DFT results

At the PBEsol level, neutral V_{Ti} (site 2 of 2) in Ti₄BiN₂S [P-6m2] (32 atoms per supercell) shows a DOS within ~0.4 eV of EF of 0.535 states/eV per atom. At the PBEsol level, Au₄Cu₃Ga [Fmmm] shows a DOS within ~0.4 eV of EF of 0.301 states/eV per atom. At the PBEsol level, Pb_{Ga} in Heusler ScPd₂Ga (doped with 25% lead) shows a DOS within ~0.4 eV of EF of 0.507 states/eV per atom. According to PBEsol, In₂Ga₆As₂Bi₅Sb [Fmm2] has a DOS within ~0.4 eV of EF of 0.125 states/eV per atom and a ΔE_mix vs. Pmm2 InGa₃AsSb₃ and Pmm2 InGa₃AsBi₃ of 2.373 meV atom⁻¹. At the PBEsol level, Co [P4132] (-3.6% biaxial strain in the (001) plane) shows a DOS within ~0.4 eV of EF of 1.042 states/eV per atom, a spin polarisation near the Fermi level of -59.05 %, a largest single-site spin moment (m_max) of 1.692 Bohr magnetons and an average in-plane stress (tensile positive) of -14.42 GPa. Experiment gives unstrained Co (P63/mmc) an ordered moment of 1.71 μB (powder, for Co). At the N12 level, In₂CuGa₃O₆ [C2/m] shows a DOS within ~0.4 eV of EF of 0.216 states/eV per atom. According to rVV10, TaCoSe₅ [Cmcm] has a DOS within ~0.4 eV of EF of 0.723 states/eV per atom. At the PBEsol level, TaCr₂Mo₈ [C2/m] (using the TaW₂Mo₈ cell parameters) shows a DOS within ~0.4 eV of EF of 0.694 states/eV per atom. At the HSEsol level, Sn_{Hf} (10-fold site) in Hf₃Te₂ [I4/mmm] (1 of 15 replaced) shows a DOS within ~0.4 eV of EF of 0.374 states/eV per atom. According to r2SCAN, Ag_{Mg} (site 2 of 5) in Mg₁₄InSn [P4/mmm] (1 of 28 replaced) has a DOS within ~0.4 eV of EF of 0.365 states/eV per atom. At the r2SCAN level, Mn_{Al} in Ti₂AlC MAX phase (doped with 25% manganese) shows a DOS within ~0.4 eV of EF of 0.426 states/eV per atom, a spin polarisation near the Fermi level of 9.80 %, a total magnetic moment per cell of 2.91 Bohr magnetons and a largest single-site spin moment (m_max) of 3.861 Bohr magnetons. According to r2SCAN+rVV10, Ga_{In} in Ge₂BiInTe₅ [P3m1] (1 of 4 replaced) has a DOS within ~0.4 eV of EF of 0.255 states/eV per atom. According to mBEEF, Y_{Nb} in NbAu₂ [P6/mmm] (1 of 9 replaced) has a DOS within ~0.4 eV of EF of 0.319 states/eV per atom. At the PBEsol level, Ge substituting for Si (9-fold site) in Sc2ZrNi4Si4 [Immm] (25% Ge) shows a DOS within ~0.4 eV of EF of 0.510 states/eV per atom. According to HSE06, Mg substituting for Cr (12-fold site) in Cr [Pm-3n] (3.12% Mg) has a DOS within ~0.4 eV of EF of 0.519 states/eV per atom. At the r2SCAN level, LaNiO3 [R-3c] shows a DOS within ~0.4 eV of EF of 0.117 states/eV per atom, a spin polarisation near the Fermi level of 90.70 % and a largest single-site spin moment (m_max) of 1.008 Bohr magnetons. At the PBEsol level, Co₃Ni₂ZnSi₉ [C2/c] (widely separated impurity pair) shows a DOS within ~0.4 eV of EF of 0.323 states/eV per atom. At the r2SCAN level, a two-dimensional (2D) nanosheet of ordered Hf₀.₅Zr₀.₅TaSe₄ shows a DOS within ~0.4 eV of EF of 0.391 states/eV per atom. At the PBEsol level, Ga_{Al} in MnIr₃Al₂ [P4/mmm] (1 of 8 replaced) shows a DOS within ~0.4 eV of EF of 0.422 states/eV per atom, a total magnetic moment per cell of 0.055 Bohr magnetons and a largest single-site spin moment (m_max) of 3.413 Bohr magnetons. At the PBEsol level, a neutral Zr vacancy in ZrCu4Zn [F-43m] (24-atom cell) shows a DOS within ~0.4 eV of EF of 0.489 states/eV per atom. At the HSE06 level, WTe₃Se₈ [R-3m] (remark: doubtful: the average over energy may be far from the value at the Fermi level itself, and can even change the other way) shows a DOS within ~0.4 eV of EF of 0.236 states/eV per atom. According to HSE06, neutral V_{Cu} (4-fold site) in Sr₂Cu₆As₅ [I4/mmm] (26 atoms per supercell) has a DOS within ~0.4 eV of EF of 0.210 states/eV per atom. At the optB88-vdW level, Co₄Rh [I4/m] shows a DOS within ~0.4 eV of EF of 1.356 states/eV per atom, a spin polarisation near the Fermi level of -44.61 % and a largest single-site spin moment (m_max) of 1.727 Bohr magnetons. At the HSE06 level, Nb₂MoReSe₈ [P3m1] (using the Nb₂MoReS₈ cell parameters) (remark: doubtful: the cells may be in different spin or electronic states, so their differences needn't come from the stated change) shows a DOS within ~0.4 eV of EF of 0.269 states/eV per atom and a spin polarisation near the Fermi level of 33.18 %.